r²SCAN+rVV10 with HSE06 band edges run on rhombohedral As (0001)/orthorhombic Ca2Sn (101) interface (remark: this method failed a lab check: a barrier's change between two metals on one substrate) finished: n-SBH = 0.45 eV, p-SBH = -0.07 eV
DFT-PBEsol run on CuFeBi [#129] (remark: without LO-TO splitting) finished: ω_max(Γ) = 228 cm⁻¹
DFT-r2SCAN run on Zr2TaFe [P4mm] finished: 4d orbital population per Zr atom (occupied states) = 3.2, mean energy of the filled zirconium 4d states measured from the Fermi level = -1.51 eV, 5d orbital population per Ta atom (occupied states) = 4.0, mean energy of the filled tantalum 5d states measured from the Fermi level = -2.17 eV, 3d orbital population per Fe atom (occupied states) = 6.8, mean energy of the filled iron 3d states measured from the Fermi level = -1.98 eV
DFT-r2SCAN run on Mg3Zn2Ga3 [#63] finished: dNN(Zn–Ga) = 2.49 angstrom, dNN(Mg–Ga) = 2.81 angstrom
r²SCAN, against HSE06's band edges run on wolframite-type ScNbO4 [P2/c], In on Nb's site finished: ionization energy of the deepest defect level, measured from the nearer band edge = 1.44 eV
r²SCANh run on wurtzite CdSe finished: calculated energy gap = 1.64 eV; vs measured: band gap = 1.74 eV (α, 298 K)
r²SCAN+rVV10 run on TmRhO3 (102) surface [#62] finished: surface formation energy = 2.40 J/m^2
DFT-r2SCAN run on NaZrS2 [R-3m] finished: g(EF) = 0.37 per eV per atom
r²SCAN shifted to the HSE06 gap run on Tl2WO4 [#164] finished: zero-frequency electronic refractive index = 2.06, high-frequency dielectric constant ε∞ = 4.25, real refractive index (589 nm) = 2.13, double refraction at long wavelengths = 0.004, Δn at 589 nm = 0.012, Vd = 23; vs measured: Tl2WO4 (phase not stated): refractive index = 2.08 (at 589 nm)
r²SCAN+SOC run on SrO (10-11) surface [#194], thickness t = 9.0 Å finished: calculated minimum direct band gap = 2.255 eV; vs measured: SrO (Fm-3m): smallest direct gap = 5.79 eV (at X, at an unstated temperature, by optical measurements, on a single crystal)
DFT-PBEsol run on AlBN2 [#115] finished: a = 2.795 angstrom, c = 4.128 angstrom, crystal density = 3.388 g/cc, average nearest-neighbor distance = 1.693 angstrom
DFT-r2SCAN run on MgHf2Pd3 [P4/mmm] finished: Mg-site Vzz = -0.24 ×10²¹ V/m², asymmetry parameter of the electric field gradient at Mg = 0.00, abs(CQ) for Mg = 1.18 MHz, frequency of the uppermost Mg NQR line = 0.353 MHz, Hf-site Vzz = 0.29 ×10²¹ V/m², asymmetry parameter of the electric field gradient at Hf = 0.00